We ran r2SCAN on PdAl2 (Fm-3m) (at 300 K) and found that its median free path (heat carriers) is 40 nm, its median speed (heat carriers) is 2.6 km/s and its median lifetime (heat carriers) is 14 ps.

We ran TASK on CuPt-ordered Ga2PAs (R3m) (+1% biaxial strain in the (0001) plane) and found that its calculated band gap is 1.95 eV. In the lab, unstrained Ga2PAs (alloy, F-43m) shows a band gap of 2.0 eV (300 K).

We ran r2SCAN on Ba2Ca2Cd2AsPBi2 (No. 8) and found that its lattice constant a is 18.76 Å, its lattice constant b is 4.578 Å, its lattice constant c is 7.294 Å, its density is 5.849 g/cm³, its mean distance to the nearest neighbour is 2.981 Å and its β of the conventional cell is 90.18 °.

When Sc2Ru3In (No. 65) is calculated with r2SCAN, the density of states within about 0.4 eV of the Fermi level is 0.896 states/eV per atom.

When KNa2RhF6 (No. 14) is calculated with r2SCAN, the electron density of states mass is 42 m_e, the effective density of conduction states at 300 K is 6.9e+21 per cm³, the distance to the next conduction band is 0.00 eV, the hole mass is 37 m_e, the hole density of states mass is 30 m_e and the effective density of valence states at 300 K is 4.1e+21 per cm³.

We ran r2SCAN+rVV10 on the (10-11) Ba5Sb3 surface (No. 193) (terminated by a half-occupied layer of Ba over Sb, Ba, BaSb, Ba, Sb, 2 Ba and Sb, from the bulk band edges) and found that its surface electron affinity is 2.62 eV.

We ran r2SCAN+D4 on BaY2ZnO5 (No. 62) and found that its static dielectric constant is 18.9. When it is measured, the static permittivity is 15.4 (ceramic, at 10 GHz).

We ran r2SCAN+rVV10 with HSE06 band edges on interstitial Te in HgBeTe2 (I-42d) and found that its transition level above valence band (+2/+1) is 0.24 eV, its transition level below conduction band (+2/+1) is 1.66 eV, its transition level above valence band (+1/0) is 0.53 eV, its transition level below conduction band (+1/0) is 1.38 eV, its transition level above valence band (0/-2) is 1.69 eV and its transition level below conduction band (0/-2) is 0.22 eV.

We ran PET-MAD-S 1.6 (machine-learned potential) on Sn2Ge4SeTe5 (No. 156) and found that its shear modulus (Hill average) is 20.43 GPa, its Young's modulus (Hill average) is 49.17 GPa, its elastic constant C11 is 72.89 GPa, its elastic constant C12 is 14.69 GPa, its elastic constant C13 is 19.14 GPa and its elastic constant C33 is 25.82 GPa.

When delafossite PtCoO2(01-12) on top of cubic GaN(110) is calculated with r2SCAN+rVV10 (remark: this method failed a lab check: work of separation), the work of separation is 1.75 J/m².

We ran r2SCAN+U on PbBi2NiO6 (R3) and found that its electrons per atom (filled shells, Pb 6s) is 1.0, its band centre from the valence band top (filled shells, Pb 6s) is -7.42 eV, its electrons per atom (filled shells, Pb 6p) is 0.9, its band centre from the valence band top (filled shells, Pb 6p) is -3.98 eV, its electrons per atom (filled shells, Bi 6s) is 1.8 and its band centre from the valence band top (filled shells, Bi 6s) is -8.34 eV.

When ZrNbB4 (No. 191) is calculated with r2SCAN, the formation energy is -0.91 eV/atom.

When Cs2PdI2Cl4 (No. 139) is calculated with HSE06, the calculated band gap is 1.52 eV.

We ran r2SCAN on LaPdAuIn2 (No. 129) and found that its states at the Fermi level per eV per atom of its element (La 5d) is 1.04, its states at the Fermi level per eV per atom of its element (La 4f) is 0.10, its states at the Fermi level per eV per atom of its element (Pd 4d) is 0.28, its states at the Fermi level per eV per atom of its element (Au 5d) is 0.085, its states at the Fermi level per eV per atom of its element (In 5s) is 0.045 and its states at the Fermi level per eV per atom of its element (In 5p) is 0.58.

We ran PBEsol on Pb2ZrTiO6 (No. 8) (remark: doubtful) and found that its electron effective mass is 0.71 m_e.

We ran HSE06 + SOC on In2Te2S (No. 44) and found that its undoped Seebeck coefficient with scattering by density of states (900 K) is -872 μV/K.